Computed values

compound & space group & case & theory & result & lab value \\
\hline
Fr2WF7 & C2/c & - & hybrid DFT (HSE06) & sizes of the largest moments within atomic spheres (W) 0.46 μB & - \\
Ni-Al compound NiAl$_{5}$ & P4/mmm & - & DFT (PBEsol) & lowest optical phonon at the zone centre (negative if imaginary) 75.23 cm⁻¹ & - \\
Zr5Ti4N10 & Cmc21 & interstitial He & DFT (r2SCAN) & change of the cell's net moment with one He atom added 0.00 μB & - \\
Au$_{2}$SbTe & R3m & - & DFT (r2SCAN) & reflectance (450 nm) 73 %; reflectance (550 nm) 77 %; reflectance (633 nm) 76 %; reflectance (650 nm) 75 % & - \\
LaYGeN$_{2}$O$_{2}$ & P3m1 & - & hybrid DFT (HSE06) & density 5.059 g/cm³; mean distance to the nearest neighbour 2.022 Å; lattice constant a 3.858 Å; lattice constant c 9.179 Å & - \\
Pd-Cd compound Pd$_{7}$Cd & Fm$\bar{3}$m & +2.4% strain along [110], no Poisson relaxation & MACE-MPA-0 (machine-learned potential) & lowest optical phonon at the zone centre (negative if imaginary) 77.85 cm⁻¹ & - \\
YCo4Ga & P6/mmm & - & DFT (r2SCAN) & largest spin moment within a sphere 1.79 μB & YCo4Ga (alloy, P6/mmm): ordered moment 0.9 μB (for Co, 293 K, neutron powder diffraction) \\
Mg2Be6Te3Se5 & Pm & - & r2SCAN+rVV10 & electron mass in the lightest direction 0.23 mₑ; electron mass in the heaviest direction 0.82 mₑ; electrons' distance to the next band at their edge 0.29 eV; electrons' least distance to the next band, among the states near their edge 0.15 eV; distance from the electrons' edge to the other spin's 0.00 eV; hole mass in the lightest direction 0.38 mₑ & - \\
CuGeF$_{6}$ & P$\bar{1}$ & (111) surface, top layer F, then 2 F & DFT (r2SCAN) & empty surface states below conduction bottom 0.68 eV; tensile surface stress averaged over directions 1.6 N/m & - \\
NaLa(CO3)2 & Pmc21 & (111) surface & DFT (r2SCAN) & surface energy 0.75 J/m² & - \\
cesium potassium copper arsenide CsK$_{4}$CuAs$_{2}$ & P6$_{3}$/mmc & - & r2SCAN+rVV10 & electron effective mass 0.26 electron masses & - \\
cesium chromium oxide CsCr$_{3}$O$_{8}$ & P$\bar{3}$ & - & r2SCAN+U & formation energy -1.96 eV per atom & - \\
C$_{2}$H$_{6}$IP & Pbca & - & optB88-vdW & volume 13.7 Å³ per atom & - \\
Pt3PdSe8 & R-3m & - & DFT (r2SCAN) & density of states within about 0.4 eV of the Fermi level 0.132 states/eV per atom & - \\
chromium iron germanide CrFeGe$_{2}$ & P2$_{1}$ & - & DFT (r2SCAN) & elastic constant (C46) 2.6 GPa & - \\
strontium iron osmium oxide SrFeOsO$_{6}$ & P312 & - & r2SCAN+U & states at the Fermi level per eV per atom of its element (Sr 4d) 0.035; states at the Fermi level per eV per atom of its element (Fe 3d) 0.21; states at the Fermi level per eV per atom of its element (Os 5d) 1.00; states at the Fermi level per eV per atom of its element (O 2p) 0.15 & - \\